DFT results

ZrW4B5 (Cmcm) by r²SCAN => density 13.52 g/cc, energy relative to the most stable decomposition products 83 meV per atom, atomization energy per atom 7.31 eV atom⁻¹, DOS at the Fermi level 0.31 per eV per atom
HeAs2O3 (Fd-3m) by r2SCAN+rVV10 => density of states effective mass for electrons 1.9 m0, effective conduction band density of states (300 K) 6.5e+19 cm⁻³, energy offset of the second conduction band from the first 0.00 eV, hole effective mass 8.5 m0, valence-band density-of-states effective mass 18 m0, effective density of states in the valence band at room temperature 1.9e+21 cm⁻³
ordered Ga0.75Al0.25As (Pmm2), neutral Al-on-As antisite (AlAs) (next to 2 Al and 2 Ga), supercell of 32 atoms by AM05 (remark: doubtful: the moment doesn't fit the electron count, so bands are partly filled on this k-mesh) => total spin moment m_s of the cell 0.884 μ_B, largest local spin magnetic moment μ_spin 0.261 μ_B
Ba2ZrSnO6 (I4/m) by PBEsol (remark: doubtful) => lowest optical phonon frequency at Γ (imaginary shown as negative) 30.61 1/cm, basal-plane linear expansion coefficient α_⊥ at room temperature 8.857 ppm/°C, linear thermal expansion coefficient parallel to the c axis at room temperature 5.944 ppm/°C
Ba2MgCu3As4 (P-4m2) by r²SCAN => ħω_p 4.01 eV, √⟨v_F²⟩ 9.11 ×10⁵ m/s, ρ·λ 30.4 ×10⁻¹⁶ Ω m², minimum plasma frequency 0.81 eV, maximum plasma frequency 4.88 eV, ρλ product along the best axis 21.0 ×10⁻¹⁶ Ω m²
WTaC2 (Pmm2) by PBEsol => lowest optical phonon frequency at Γ (imaginary shown as negative) 148.3 1/cm
Cs2CdNp2Se6 (C2/m) by r2SCAN+rVV10 shifted to the HSE06 gap => refractive index along c* at a wavelength of 589 nm 2.27, b-axis refractive index at 589 nm 2.58, RI at 589 nm (along a) 2.67
Ca3Y5S8 (R-3m) by r²SCAN => ε″ (interband, 3 eV) 0.71, ε″ (interband, 5 eV) 3.3
Immm Li2PdO2(011) on P63/mmc MoSe2(0001) by r2SCAN+rVV10 with HSE06 band edges => valence band lineup (Li2PdO2 measured from MoSe2) -0.178 eV, conduction band lineup (Li2PdO2 measured from MoSe2) 1.67 eV
MgLuYAl (F-43m), lattice fixed to that of MgLaYAl by HSE06 => density of electronic states g(E) within roughly 0.2 eV on either side of the Fermi level 0.527 states/eV per atom, mean Fermi velocity ⟨v_F⟩ 4.889 10⁵ m/s
Hf2SnS4Se2 (P3m1), neutral Sn-on-Hf antisite (SnHf) (next to 3 S and 3 Se), 36-atom host supercell, chemical potentials taken from the elemental phases by r2SCAN+D3(BJ) => E_form 4.13 eV
Ba2RhZn (P63/mmc) by r2SCAN+rVV10 (remark: the magnetic order is undecided) => maximum atomic magnetic moment μ_max 0.04 μ_B, μ_0M 0.05 T, magnitude of the spin polarization at the Fermi level 12 %
NiCrTe4 (C2/m) by r2SCAN+DMFT at 600 K with a fixed double counting, paramagnetic, with an assumed rate for phonons (remark: with mostly assumed scattering) => ρ_DMFT(600 K) 83 micro-ohm cm, DMFT Seebeck coefficient at 600 K -1.9 μV K⁻¹
Na3Ca2MoO6 (C2/m) by r2SCAN+U => main component V_zz of the EFG tensor at Ca 2.69 ×10²¹ V/m², asymmetry parameter of the electric field gradient at Ca 0.13, modulus of the calcium nuclear quadrupole coupling e²Qq/h 2.66 MHz, highest-frequency Ca NQR line 0.568 MHz, main component V_zz of the EFG tensor at Mo 4.62 ×10²¹ V/m², asymmetry parameter of the electric field gradient at Mo 0.02
CrCu8 (I4/mmm), (110)-oriented surface, thickness t = 10.8 Å by HSE06 => vacuum work function 4.27 eV
Ti8N5 (P-4m2), (001) surface by r²SCAN => γ_surf 1.82 J/m^2
SrIr3 (R-3m) by r²SCAN => DOS at the Fermi level (SOC included) 1.04 per eV per atom
Y2ZnSe4 (Fd-3m) by r2SCAN+rVV10 => density 4.99 g/cc, energy relative to the most stable decomposition products 47 meV per atom, atomization energy per atom 4.77 eV atom⁻¹
TiRuPtAl (P4mm) by PET-OMAD-S (machine-learned potential) => isotropic shear modulus μ (Hill approximation) 88.84 GPa, Hill-averaged Young's modulus 232.5 GPa, elastic constant C11 285.2 GPa, elastic constant C12 173.8 GPa, elastic constant C13 138.3 GPa, elastic constant C33 353.1 GPa
Ga2Al2As2O9 (Pbam), substitutional F impurity at the O site (FO), Wyck. 2c, x/a = 0, y/b = 0.5, z/c = 0 by r2SCAN with HSE06 band edges => ZPL (h⁺ capture at q = -1) 3.49 eV, reorganisation energy λ for hole capture by a centre of charge -1 2.11 eV, emission peak energy for radiative hole capture in charge state -1 1.38 eV, full width at half maximum of the emission band at room temperature for hole capture at charge -1 0.82 eV
Sn4Sb2AsSe (Fmm2) by r2SCAN+rVV10 => DOS at the Fermi level (SOC included) 0.30 per eV per atom
In2ClF (P21/m) by r2SCAN+rVV10 shifted to the HSE06 gap => refractive index n at 27° from [100] (λ = 589 nm) 2.76, refractive index at 589 nm at 23° to the c axis 3.31, b-axis refractive index at 589 nm 4.00
LaPt5Si3 (Cmcm) by r²SCAN => density 12.75 g/cc, energy relative to the most stable decomposition products 67 meV per atom, atomization energy per atom 6.12 eV atom⁻¹, DOS at the Fermi level 0.30 per eV per atom
NaLi2BP2O8 (P-1) by r²SCAN => Fröhlich coupling constant α for electrons 2.54, electron polaron binding energy 209 meV, conduction-band polaron mass 0.96 m0, hole–LO-phonon Fröhlich coupling α_h 7.22, average LO phonon energy 79 meV
ordered In0.375Ga0.625P (Amm2), neutral P monovacancy (VP) (site 2 of 5), supercell of 32 atoms by PBEsol (remark: doubtful: the moment doesn't fit the electron count, so bands are partly filled on this k-mesh) => total spin moment m_s of the cell 0.851 μ_B, largest local spin magnetic moment μ_spin 0.077 μ_B
ordered Cd0.5Hg0.5Te (P4/mmm), SL with (m, n) = (1, 1) by HSE12s => calculated electronic band gap 0.00 eV
AlB2-type zirconium diboride by the RPA on the bulk modulus (on r2SCAN's orbitals) => B_0 (RPA) 246 GPa; vs lab value: bulk modulus = 240.1 GPa (single crystal, 300 K, rectangular parallelepiped resonance)
MgRhP (P-62m) by r²SCAN => reflectance dip wavelength 480 nm, reflectance at the local minimum of the reflection spectrum 34 %
MAX-phase V2GaC, Ga 2p, reference: gallium, in space group 64 by r²SCAN => BE relative to E_F 1116.16 eV, BE shift -0.24 eV, initial-state contribution to the core-level shift -0.30 eV, core-hole screening contribution to the binding energy shift 0.06 eV
Hf2Mo2C3N (Pmmm) by PBEsol => E_f -0.61 eV atom⁻¹
CsAuGa2 (Cmcm) by r²SCAN => width of the energy range where the principal components of Re ε differ in sign 0.43 eV, average interband ε₂ between 800 and 2500 nm 26
bilayer with PtS2 on top of MoS2 by HSE06 with r2SCAN's spin-orbit shift => calculated bandgap of MoS2 2.07 eV, calculated bandgap of PtS2 2.62 eV